C14H18CuN4O14 (space group P-1) by r2SCAN+rVV10 => K/μ 2.79, longitudinal elastic wave velocity (vl) 3.60 km s⁻¹, shear wave velocity 1.77 km s⁻¹, mean acoustic wave velocity 1.99 km s⁻¹, Debye temperature θD 283 K, κL,min 0.91 W m⁻¹ K⁻¹
Ti3TaNb4 (space group Immm) by DFT-r2SCAN (remark: metallic, and in good metals electrons carry most of the heat) => K/μ 5.54, longitudinal elastic wave velocity (vl) 4.73 km s⁻¹, shear wave velocity 1.80 km s⁻¹, mean acoustic wave velocity 2.04 km s⁻¹, Debye temperature θD 233 K, κL,min 0.68 W m⁻¹ K⁻¹
Y3CTe (space group Cmcm) by DFT-r2SCAN (remark: metallic, and in good metals electrons carry most of the heat) => K/μ 1.46, longitudinal elastic wave velocity (vl) 4.96 km s⁻¹, shear wave velocity 2.97 km s⁻¹, mean acoustic wave velocity 3.28 km s⁻¹, Debye temperature θD 341 K, κL,min 0.74 W m⁻¹ K⁻¹
PdAl2 (space group Pnma) by DFT-r2SCAN (remark: metallic, and in good metals electrons carry most of the heat) => K/μ 2.39, longitudinal elastic wave velocity (vl) 5.75 km s⁻¹, shear wave velocity 2.98 km s⁻¹, mean acoustic wave velocity 3.33 km s⁻¹, Debye temperature θD 403 K, κL,min 1.1 W m⁻¹ K⁻¹
CaRh3SnSi (space group P-6m2) by DFT-r2SCAN (remark: metallic, and in good metals electrons carry most of the heat) => K/μ 2.25, longitudinal elastic wave velocity (vl) 5.41 km s⁻¹, shear wave velocity 2.86 km s⁻¹, mean acoustic wave velocity 3.19 km s⁻¹, Debye temperature θD 362 K, κL,min 0.90 W m⁻¹ K⁻¹
Sr3MgAu3 (space group C2/m) by DFT-r2SCAN (remark: metallic, and in good metals electrons carry most of the heat) => K/μ 2.35, longitudinal elastic wave velocity (vl) 2.94 km s⁻¹, shear wave velocity 1.53 km s⁻¹, mean acoustic wave velocity 1.71 km s⁻¹, Debye temperature θD 167 K, κL,min 0.36 W m⁻¹ K⁻¹
MgGeF4 (space group C2) by r2SCAN+rVV10 => K/μ 1.91, longitudinal elastic wave velocity (vl) 3.70 km s⁻¹, shear wave velocity 2.06 km s⁻¹, mean acoustic wave velocity 2.29 km s⁻¹, Debye temperature θD 285 K, κL,min 0.76 W m⁻¹ K⁻¹
K2ThMo3O12 (space group C2/c) by DFT-r2SCAN => K/μ 1.74, longitudinal elastic wave velocity (vl) 3.83 km s⁻¹, shear wave velocity 2.18 km s⁻¹, mean acoustic wave velocity 2.42 km s⁻¹, Debye temperature θD 290 K, κL,min 0.73 W m⁻¹ K⁻¹
ceria (CeO2) by DFT-r2SCAN => K/μ 2.45, longitudinal elastic wave velocity (vl) 6.45 km s⁻¹, shear wave velocity 3.32 km s⁻¹, mean acoustic wave velocity 3.71 km s⁻¹, Debye temperature θD 465 K, κL,min 1.3 W m⁻¹ K⁻¹ [experimental value: longitudinal speed of sound 6.357 km/s (cubic fluorite, ceramic, ultrasonic time of flight in Paris-Edinburgh press), transverse speed of sound 3.39 km/s (cubic fluorite, ceramic, ultrasonic time of flight in Paris-Edinburgh press), Debye temperature 455 K (polycrystal, calorimetric, T^3 term of the heat capacity below 10 K)]
CsCd13 (space group Fm-3c) by DFT-r2SCAN (remark: metallic, and in good metals electrons carry most of the heat) => K/μ 1.58, longitudinal elastic wave velocity (vl) 3.36 km s⁻¹, shear wave velocity 1.97 km s⁻¹, mean acoustic wave velocity 2.19 km s⁻¹, Debye temperature θD 225 K, κL,min 0.49 W m⁻¹ K⁻¹
Hf2Rh4Pd2B (space group I4/mmm) by DFT-r2SCAN (remark: metallic, and in good metals electrons carry most of the heat) => K/μ 2.50, longitudinal elastic wave velocity (vl) 5.25 km s⁻¹, shear wave velocity 2.68 km s⁻¹, mean acoustic wave velocity 3.00 km s⁻¹, Debye temperature θD 367 K, κL,min 1.0 W m⁻¹ K⁻¹
LiNbO3-type nickel titanate by r2SCAN+U => K/μ 2.33, longitudinal elastic wave velocity (vl) 7.84 km s⁻¹, shear wave velocity 4.09 km s⁻¹, mean acoustic wave velocity 4.58 km s⁻¹, Debye temperature θD 630 K, κL,min 1.9 W m⁻¹ K⁻¹